At the BEEF-vdW level, Cu2FeI4 [I-42m, #121] shows a ΔHf of -0.35 eV/atom.

At the PET-OMAD-S (machine-learned potential) level, MoTa2NbC4 [Pmmm, #47] shows a ΔHf of -0.47 eV/atom.

According to HSE06+D3(BJ), NbTe2IBr [P-1, #2] has a ΔHf of -0.71 eV/atom.

According to PET-OMat-S (machine-learned potential), MnB4 [Immm, #71] has a ΔHf of -0.26 eV/atom.

According to DFT-r2SCAN, SrMg2Ga2 [I4/mmm, #139] has a ΔHf of -0.39 eV/atom.

According to DFT-r2SCAN, BaMgPt2Ga [I-4m2, #119] has a ΔHf of -0.85 eV/atom.

According to PET-OMAD-S (machine-learned potential), NbRhAl5 [P4/mmm, #123] has a ΔHf of -0.50 eV/atom.

At the DFT-r2SCAN level, rhombohedral LaOF [R-3m, #166] shows a ΔHf of -4.16 eV/atom. When LaOF (R-3m) is measured, the formation enthalpy is -1211 kJ/mol (powder, 298 K, oxide melt drop solution calorimetry).

According to DFT (LDA), Li2NbBiO6 [R-3] (remark: doubtful: it includes the strain energy of another functional's geometry) has a ΔHf of -2.23 eV/atom.

At the DFT-r2SCAN level, VSn2 [I4/mcm] shows a ΔHf of 0.00 eV/atom.

According to SevenNet-l3i5 (machine-learned potential), Sn4CGe3 [P3m1] has a ΔHf of 0.37 eV/atom.

According to DFT-r2SCAN, Li2BaSiSSe3 [Cm, #8] has a ΔHf of -1.46 eV/atom.

According to r2SCAN+rVV10, C42H30N2O2 [P-1, #2] has a ΔHf of 0.05 eV/atom.

At the DFT-r2SCAN level, Sr2Ta5O9 [P4/mmm, #123] shows a ΔHf of -2.82 eV/atom.

According to r2SCAN+rVV10, Ag2TaBr8 [P2/m, #10] has a ΔHf of -0.69 eV/atom.

According to r2SCAN+rVV10, C26H20FeN10O4S2 [P-1, #2] has a ΔHf of -0.09 eV/atom.

According to DFT-r2SCAN, Eu4GeSTe4 [I4mm] has a ΔHf of -1.60 eV/atom.

According to PET-OMat-S (machine-learned potential), CrFe3 [R-3m] has a ΔHf of 0.05 eV/atom.

At the DFT-r2SCAN level, Hf5Ga6 [Cmmm] shows a ΔHf of -0.54 eV/atom.

According to DFT-r2SCAN, Cs3RbMg4P4 [I4mm, #107] has a ΔHf of -0.78 eV/atom.

According to DFT-r2SCAN, CuCrSnS4 [Imma] has a ΔHf of -0.72 eV/atom.

According to DFT-r2SCAN, WCuSi [Cmcm] has a ΔHf of -0.05 eV/atom.

At the DFT-r2SCAN level, La2MnCuAs2O2 [P-4m2, #115] shows a ΔHf of -2.07 eV/atom.

According to optB88-vdW, Ba2ZrNbO6 [Fm-3m] has a ΔHf of -3.44 eV/atom.